Computed values

Crystal & Space group & System & Functional & Result & observed \\
\hline
CsLi4GaO4 & C2 & - & r2SCAN meta-GGA & computed band gap E_g 4.1 eV & - \\
RaSr2Ca & Fm-3m & - & r2SCAN meta-GGA & ρ 3.30 g/cm³; atomization energy per atom 1.75 eV per atom; DOS at the Fermi level 0.931 per eV per atom & - \\
RbLaS2 & No. 166 & - & DFT (PBEsol) & computed band gap E_g 2.5 eV & RbLaS2 (R-3m): band gap = 3.84 eV (doped, band edge in photoluminescence excitation) \\
zinc-blende AlAs & F-43m & -1.5% biaxial strain in the (001) plane & HSE06 hybrid DFT & computed minimum direct band gap 2.986 eV & unstrained AlAs (zinc blende, F-43m): smallest direct gap = 3.03 eV (300 K) \\
KHgF3 & Pmma & - & r2SCAN meta-GGA & ΔE_f -2.2 eV per atom & - \\
CuInBr4 & P-42c & - & r2SCAN+rVV10 & computed E_P at the smallest direct gap 0.48 eV & - \\
SnGe3 & No. 115 & neutral Sn monovacancy, 32-atom cell & DFT (PBEsol) & electronic DOS in a window of about ±0.4 eV centered on the Fermi energy 0.244 states/eV per atom & - \\
Ba6ZnSn3Nb2O18 & No. 139 & - & r2SCAN meta-GGA & total magnetic moment per atom 0.0 μB/atom & - \\
α-quartz GeO2 & P3221 & (0001) surface, 11.4 Å film & HSEsol & computed minimum direct band gap 5.702 eV & bulk GeO2 (hexagonal, quartz type, P3121): band gap = 6.6 eV \\
HgMg2S3 & No. 156 & - & PET-OMAD-S (machine-learned potential) & ΔE_f -1.0 eV per atom & - \\
GdCuS2 & No. 14 & - & r2SCAN meta-GGA & total magnetic moment per atom 0.0 μB/atom & - \\
K2PtAs2 & No. 63 & - & r2SCAN+rVV10 & ρ 5.15 g/cm³; ΔE vs. competing phases 8 meV per atom; atomization energy per atom 3.41 eV per atom & - \\